1. Sc2Pt2In [No. 127]: r2SCAN shear modulus G 44.0 GPa, Young's modulus 118 GPa, ν 0.34, volumetric mass density 10.4 g/cm3, bulk modulus of elasticity 125 GPa, A^U 0.13
2. chromium antimonide (10-10)/potassium azide (112): r²SCAN+rVV10 (remark: this method failed a lab check: work of separation) work of separation W_sep 0.56 J m⁻²
3. ErCo3B2 [P6/mmm]: r2SCAN C11 414 GPa, C12 102 GPa, C13 141 GPa, C33 353 GPa, C44 149 GPa
4. Ni6Zn5Al [No. 10]: r2SCAN (remark: metallic, and in good metals electrons carry most of the heat) electronic thermal conductivity at room temperature from the Wiedemann–Franz law (PBEsol) 170 W m⁻¹ K⁻¹, ratio of bulk to shear moduli (K/G) 2.29, longitudinal sound velocity v_L 5.67 km/s, transverse speed of sound 2.98 km/s, average elastic wave velocity v_m 3.33 km/s, Debye temperature 438 K, κ_min 1.3 W m⁻¹ K⁻¹
5. Ca12Bi4PN3 [Im-3m]: r²SCAN+rVV10 asymmetry parameter η of the N EFG tensor 0.00, absolute value of eQV_zz/h at the nitrogen nucleus 0.857 MHz, highest N NQR frequency 0.643 MHz
6. CaRu2Sb2 [No. 139]: r2SCAN lightness (L*) 73, a* value -1, CIE 1976 b* coordinate 8, C* 8
7. Y6Ge2BiSe3 [No. 12]: r²SCAN+rVV10 volume per atom 26 Å^3/atom
8. Cu2InGaO4 [No. 164]: r²SCAN shifted to the HSE06 gap calculated optical absorption onset relative to E_g 1.93 eV, threshold energy for direct absorption of 10 per micrometer 4.61 eV, direct contribution to the absorption coefficient at 589 nm 0.00 per μm, limiting efficiency of a 0.5-micrometre-thick solar cell based on the direct absorption spectrum 0.7 %
9. Rb2CoS2 [No. 72]: r²SCAN+rVV10 m_h* along c 1.3 m0
10. ScOs2 [P63/mmc]: PBE0 net spin moment 0.2 μB/atom
11. InGaSeS [No. 164]: a photodiode's simulation (drift-diffusion, with HSE06's gap and AMSET on r²SCAN's bands) photodiode 3 dB bandwidth 31.42 GHz, bandwidth-efficiency product 21.67 GHz, saturation photocurrent density 5905.2 A/cm²
12. Ni3In7 [No. 229]: r2SCAN E_f -0.2 eV/atom; vs experiment: formation enthalpy -176.9 kJ/mol (298.15 K, experimental value quoted from Schmid)
13. Lu2SCl4 [No. 2]: r²SCAN+U, at the ground state's structure predicted Ce³⁺ 5d level position below the host CBM 0.77 eV
14. AgSnSbS4 [No. 74]: HSE06 with spin–orbit coupling c-axis electrical conductivity per relaxation time σ/τ of the undoped material at room temperature 0.00077 ×10¹⁸ per Ω m s, c-axis electrical conductivity per relaxation time σ/τ of the undoped material at 600 K 0.13 ×10¹⁸ per Ω m s, c-axis electrical conductivity per relaxation time σ/τ of the undoped material at 900 K 0.88 ×10¹⁸ per Ω m s
15. LaY3O6 [No. 5], Mg at the La position (Mg_La), Wyckoff position 2a (0, 0, 0): r²SCAN with HSE06 band edges E_ZPL (electron capture, initial charge 0) 4.05 eV, reorganization energy for electron capture by the q = 0 defect 1.05 eV, average phonon energy for electron capture in charge state 0 49 meV, lower bound on the Huang–Rhys factor S for electron capture in charge state 0 21.3, classical energy barrier to non-radiative electron capture by the defect in charge state 0 2.14 eV, luminescence band maximum for radiative capture of an electron by the defect with charge 0 3.00 eV
16. chromium germanium carbide MAX phase [No. 194]: revPBE+D3 spin moment at the Cr site 0.68 Bohr magnetons